Simulation summary

Calculations on monoclinic Ca2TiSnO6 (P2_1/c) with r2SCANh yield a calculated band gap of 4.66 eV.
With B3LYP, we obtain for trigonal PbMg2N2 (P-3m1) (remark: doubtful: the step to a band edge, which was taken from another method's bands, may not hold here) a calculated band gap of 1.01 eV.
With DD-r2SCANH with spin-orbit coupling, we obtain for rhombohedral potassium lanthanum sulfide (R-3m) a calculated band gap of 4.27 eV. When KLaS2 (R-3m) is measured, the band gap is 3.82 eV (doped, band edge in photoluminescence excitation).
Calculations on trigonal ordered Sc0.25In0.75N (P3m1) with hybrid DFT (HSE06) yield a calculated band gap of 1.60 eV.
Calculations on famatinite Cu3SbS4 (I-42m) (+1.5% shear deformation between [110] and [001]) with vdW-DF2 yield a calculated band gap of 0.00 eV. Experimentally, unstrained Cu3SbS4 (famatinite, I-42m) has a band gap of 0.74 eV (298 K).
With DD-r2SCANH with spin-orbit coupling, we obtain for monoclinic Zn2Sb3Br (C2/c) a calculated band gap of 1.75 eV.
With DFT (r2SCAN), we obtain for orthorhombic ScWN3 (Pnma) a calculated band gap of 0.08 eV.
Calculations on hexagonal Ba3MnFe2O9 (P6_3mc) with hybrid DFT (HSE06) yield a calculated band gap of 2.27 eV.
With hybrid DFT (HSE06), we obtain for tetragonal BaSrZnN2 (P4/mmm) a calculated band gap of 1.32 eV.
Calculations on Sr5CaN2Bi2 (I4/mmm) with PBE0 yield a calculated band gap of 1.43 eV.
Calculations on a (0001) thin film of cobalt (thickness ≈ 14 Å) with vdW-DF-C09 yield a calculated band gap of 0.00 eV.
With LDA+SOC, we obtain for YNiSb (F-43m) (+3.6% biaxial strain in the (001) plane) (remark: doubtful: the gap is so narrow that the bands may be crossed or inverted) a calculated band gap of 0.06 eV.
Calculations on rhombohedral NaBiSe2 (R-3m) with DFT (PBEsol) yield a calculated band gap of 1.04 eV.
With r2SCAN+rVV10, we obtain for NaLiHg2Cl6 (Pmc21) a calculated band gap of 3.03 eV.
With r2SCAN+U+rVV10, we obtain for PtV2Br6 (P-31m) a calculated band gap of 1.25 eV.
With DFT (r2SCAN), we obtain for cubic LuLi (Pm-3m) (lattice fixed to that of LuAu) a calculated band gap of 0.00 eV.